{"formula": "niobium monophosphide", "sg": "No. 109", "case": "(110) face, 5.9 Å film", "xc": "DFT (PBE)", "average distance from each atom to its closest neighbor [Å]": 2.468, "film thickness measured between the outermost atomic centers [Å]": 4.827, "minimum distance between any two atoms [Å]": 2.378}
{"formula": "rhombohedral barium metatitanate", "sg": "No. 160", "case": "at 7.5 GPa", "experiment": "BaTiO3 (R3m) at ambient pressure: volume 12.84 Å³/atom (diffraction)", "xc": "PW91", "cell volume per atom [Å3/atom]": 12.6}
{"formula": "MgS", "sg": "P63mc", "experiment": "MgS (rock-salt, Fm-3m): electronic permittivity 5.11", "xc": "r2SCAN meta-GGA", "high-frequency dielectric constant": 3.76, "lowest zone-center optical phonon frequency [cm-1]": 65, "frequency of the highest optical mode at the Γ point (LO–TO splitting included) [cm-1]": 434}
{"formula": "wurtzite AlN", "sg": "P63mc", "case": "-0.5% biaxial strain in the (0001) plane", "experiment": "unstrained AlN (wurtzite, P63mc): bulk modulus 207.9 GPa", "xc": "DFT (PBEsol)", "bulk modulus B [GPa]": 208}
{"formula": "Zn2InCrTe4", "sg": "No. 164", "xc": "r²SCAN+rVV10", "remark": "the magnetic order is undecided", "total magnetic moment per atom [Bohr magnetons per atom]": 0.38}
{"formula": "Li-doped CuBr (10^15 cm⁻³) grown at 200 °C with an anion share of 0.8", "xc": "VASP (PBEsol with hybrid band edges)", "log10 p (cm^-3)": 15.31, "common logarithm of the compensating charge per cubic centimetre": 19.27, "chemical potential excess over saturation [eV]": -0.654}
{"formula": "RbScTe2", "sg": "P-3m1", "xc": "r²SCAN+rVV10", "total magnetic moment per atom [Bohr magnetons per atom]": 0.00}
{"formula": "CsKAsP2", "sg": "Fmmm", "xc": "r2SCAN meta-GGA", "cell volume per atom [Å3/atom]": 34.2}
{"formula": "NaSr2SiI", "sg": "No. 99", "case": "-1% uniaxial strain along [001]", "xc": "r2SCAN meta-GGA", "lowest optical phonon frequency at Γ (imaginary shown as negative) [cm-1]": 44.17}
{"formula": "Ba3ZrTi2O9", "sg": "No. 99", "case": "-1% uniaxial strain along [001]", "xc": "r2SCAN meta-GGA", "calculated bandgap energy [eV]": 2.18}
{"formula": "Hf2TiC3", "sg": "No. 164", "xc": "DFT (PBEsol)", "elastic tensor component C33 [GPa]": 476.4, "elastic tensor component C44 [GPa]": 195.8, "polycrystalline Poisson's ratio ν (Hill average)": 0.209, "isotropic aggregate VP [km s⁻¹]": 6.859, "polycrystalline transverse sound velocity [km s⁻¹]": 4.162, "Debye temperature from elastic constants [K]": 607.2}
{"formula": "Pb(OH)4", "sg": "No. 43", "xc": "r²SCAN+rVV10", "theoretical density [g/cc]": 5.99, "signed distance to the hull of all other phases (positive above) [meV/atom]": 38, "crystal binding energy relative to isolated atoms [eV/atom]": 3.67}
{"formula": "Sc4AsS3", "sg": "I4/mmm", "xc": "r2SCAN meta-GGA", "total magnetic moment per atom [Bohr magnetons per atom]": 0.00}
{"formula": "common salt", "experiment": "volume 22.42 Å³/atom (295 K, diffraction)", "xc": "DFT (PBEsol)", "cell volume per atom [Å3/atom]": 21.9}
{"formula": "PdIn", "sg": "Pm-3m", "xc": "MACE-MPA-0 (machine-learned potential)", "bulk modulus B [GPa]": 105}
{"formula": "ilmenite-type lithium metatantalate", "sg": "No. 148", "xc": "r2SCAN meta-GGA", "self-trapping energy EST for electrons [eV]": 0.93, "self-trapped electron level depth [eV]": 2.37, "Ta-centered electron polaron level depth [eV]": 2.37}
{"formula": "NiPtO3", "sg": "No. 148", "xc": "r2SCAN meta-GGA", "largest local moment [μB]": 1.59, "saturation magnetisation μ_0M_s [T]": 0.00, "min(E_non-FM) − EFM [meV per magnetic atom]": -6}
{"formula": "lithium hydride", "sg": "No. 194", "xc": "HSE06 hybrid DFT", "calculated bandgap energy [eV]": 2.72}
{"formula": "TiWIrCu", "sg": "No. 99", "xc": "DFT (PBE)", "electronic density of states near the Fermi level (within about 0.2 eV) [states/eV per atom]": 0.725, "⟨vF⟩ [10⁵ m/s]": 2.511}
{"formula": "TiMo5Pt2", "sg": "No. 115", "xc": "DFT (PBEsol)", "enthalpy of formation [eV/atom]": -0.25}
{"formula": "Pd2GeSi", "sg": "P21/m", "xc": "MACE-MPA-0 (machine-learned potential)", "G_VRH [GPa]": 49.86, "VRH-averaged elastic modulus E [GPa]": 132.1}
{"formula": "CsIn", "sg": "No. 227", "xc": "DFT (PBEsol)", "bulk modulus B [GPa]": 17}
{"formula": "Ca3Fe9O16", "sg": "No. 8", "xc": "r²SCAN+U", "calculated bandgap energy [eV]": 0.68}
{"formula": "ZrIBr", "sg": "No. 187", "case": "temperature: 300", "xc": "Boltzmann equation in r²SCAN+rVV10", "lattice thermal conductivity (κxx + κyy + κzz)/3 at room temperature (r2SCAN, BTE) [W/mK]": 11.08}
{"formula": "CsNaBi2O4", "sg": "No. 5", "xc": "HSEsol", "calculated smallest direct gap [eV]": 2.97, "theoretical density [g/cc]": 6.47, "signed distance to the hull of all other phases (positive above) [meV/atom]": 92}
{"formula": "Y2NiOs3", "sg": "No. 194", "xc": "r2SCAN meta-GGA", "theoretical density [g/cc]": 12.91, "signed distance to the hull of all other phases (positive above) [meV/atom]": 22, "crystal binding energy relative to isolated atoms [eV/atom]": 6.55, "density of states at the Fermi energy [per eV per atom]": 0.49}
{"formula": "NaCrF3", "sg": "No. 62", "xc": "r2SCAN meta-GGA", "maximum altermagnetic spin splitting [eV]": 0.01, "avg. altermagnetic splitting ΔE_avg [eV]": 0.001, "altermagnetic (AM) stabilisation energy ΔE = min(E_non-AM) − min(EAM) [meV per magnetic atom]": 2.2}
{"formula": "YBiAl2O6", "sg": "No. 146", "xc": "HSE06 hybrid DFT", "calculated smallest direct gap [eV]": 4.35, "calculated band gap with SOC [eV]": 3.81, "theoretical density [g/cc]": 7.08, "signed distance to the hull of all other phases (positive above) [meV/atom]": 81}
{"formula": "WCrSi4", "sg": "C2/m", "case": "(100) surface, 11.5 Å film", "xc": "DFT (PBE)", "remark": "doubtful", "workfunction [eV]": 4.35}
{"formula": "Mg2ScNbO6", "sg": "No. 146", "xc": "r2SCAN meta-GGA", "total magnetic moment per atom [Bohr magnetons per atom]": 0.00}
{"formula": "InGaSSe", "case": "atomically thin sheet, two layers, parallel, S over Se", "xc": "HSE06@PBE", "calculated minimum direct band gap [eV]": 2.137}
{"formula": "SrAg2", "sg": "Imma", "xc": "DFT (PBEsol)", "line resistivity at 8 nm linewidth and 300 K (square cross-section) [micro-ohm cm]": 21.9}